## CsKCaF4 [I4mm]
r2SCAN results
formation energy: -3.46 eV/atom

## La3TeI7 [P3m1]
r2SCAN+rVV10 results
formation energy: -1.69 eV/atom

## Sm5Ir2O12 [I41/a]
r2SCAN results
formation energy: -2.77 eV/atom

## Sn₂CdGeSeSTe₂ [Pm, monoclinic], (1+1) SL
r2SCAN+rVV10 results
formation energy: -0.29 eV/atom

## VFe₃ [I4/mmm, tetragonal]
r2SCAN+rVV10 results
remark: doubtful
formation energy: -0.02 eV/atom

## CoCuAuNi₂ [P4mm, tetragonal], (1+1) SL
PBEsol results
formation energy: 0.12 eV/atom

## FeU₂S₅ [C2/c, monoclinic]
r2SCAN results
formation energy: -1.51 eV/atom

## orthorhombic strontium plumbate [Pnma, orthorhombic]
PBE results
formation energy: -1.70 eV/atom
measured: formation enthalpy -949.4 kJ/mol (powder, 298.15 K, isoperibol solution calorimetry in 6M HCl)